Benchmark for wurtzite CdS (P63mc)

Young's modulus. Calculations give 42.87 GPa with PBE+D3(BJ), 42.2 GPa with optB88-vdW, 46.8 GPa with HSE06+D3, 46.34 GPa with r2SCAN, 44.6 GPa with OFR2, 50.2 GPa with HSE06, 46.65 GPa with PBE, 47.51 GPa with PBEsol, 43.3 GPa with vdW-DF3-opt2, 51.4 GPa with HSEsol, 50.3 GPa with PBE0, 40.66 GPa with PBE+D3, 49.32 GPa with LDA and 41.4 GPa with rVV10. Experiment gives 42 GPa and 45 GPa.

Poisson's ratio. Calculations give 0.374 with rev-vdW-DF2, 0.371 with SevenNet-l3i5 (machine-learned potential), 0.359 with HSE06, 0.376 with LDA, 0.372 with r2SCAN, 0.38 with r2SCAN+rVV10, 0.36 with LAK, 0.341 with revPBE, 0.375 with rVV10, 0.355 with PBE, 0.375 with revTPSS, 0.381 with r2SCAN+D3(BJ), 0.36 with PBE0 and 0.387 with PET-MAD-S 1.6 (machine-learned potential). Measurements give 0.364 (isotropic average of measured elastic constants) and 0.38 (hexagonal, 293 K, polycrystal average from single-crystal data).

Formation energy. Calculations give -0.665 eV/atom with PET-OMAD-S+D3(BJ) (machine-learned potential), -0.776 eV/atom with HSE06, -0.932 eV/atom with LAK, -0.787 eV/atom with PBE0, -0.645 eV/atom with PBE, -0.638 eV/atom with PBEsol, -0.81 eV/atom with r2SCAN, -0.678 eV/atom with SevenNet-0+D3(BJ) (machine-learned potential), -0.634 eV/atom with PET-OMAD-S (machine-learned potential), -0.676 eV/atom with LDA, -0.707 eV/atom with vdW-DF2, -0.721 eV/atom with revPBE+D3(BJ), -0.65 eV/atom with MACE-MPA-0 (machine-learned potential) and -0.625 eV/atom with vdW-DF-cx. Experiment gives -161.92 kJ/mol, or -0.83909 eV/atom (formation enthalpy, 298 K) and -161.9 kJ/mol, or -0.839 eV/atom (formation enthalpy, hexagonal).

Hole mobility at 300 K. Calculations give 23.91 cm²/(V s) with PBEsol on HSE06 bands + spin-orbit coupling. Experiment gives 0.005 m²/(V s), or 50 cm²/(V s) (300 K, pure) and 48 cm²/(V s) (wurtzite).

Entropy at 300 K. Calculations give 72.84 J/(K mol CdS) with PBEsol and 73.06 J/(K mol CdS) with PET-OMAD-S (machine-learned potential). Experiment gives 71 J/(mol K) (standard entropy, wurtzite, 298 K), 17 cal/(mol K) (standard entropy, 298.16 K), 70 J/(mol K) (standard entropy, 298 K) and 69.04 J/(mol K) (standard entropy, 298 K).

Electron mass. Calculations give 0.106 m_e with LDA, 0.251 m_e with mBJ, 0.126 m_e with AM05, 0.123 m_e with PBE, 0.151 m_e with SCAN, 0.144 m_e with TPSS, 0.121 m_e with PBE+D3, 0.169 m_e with HSE06, 0.117 m_e with WC, 0.216 m_e with TASK, 0.156 m_e with r2SCAN, 0.144 m_e with rSCAN, 0.17 m_e with r2SCAN+rVV10 and 0.118 m_e with PBEsol. In the lab it is 0.21 m_e (wurtzite, 300 K) and 0.2 m_e (at Γ).